Calculated properties

r2SCAN+D4 with independent particles and r2SCAN+D4's gap, where absorption reaches 1 per μm gives WMoS4 (P-6m2, #187) (remark: by direct transitions alone, 0.56 eV above the indirect gap) an E(α = 1 μm⁻¹) of 1.79 eV.
r2SCAN+rVV10 gives Ba2CaMoO6 (Fm-3m) a calculated min. direct gap of 2.55 eV.
r2SCAN+U fit to orders, Monte Carlo predicts that LiMnO2 (Pmmn, #59) has a Néel temperature from energy mapping of 141 K. When it is measured, the Néel temperature is 261.5 K (by neutron diffraction, on a powder).
PET-MAD-S 1.6 (machine-learned potential) gives A15 Ti3Ir (-2.4% uniaxial strain along [111]) an atomic volume of 15.6 Å^3/atom. In the lab, unstrained Ti3Ir (Pm-3n) shows a volume of 15.71 Å³/atom (diffraction).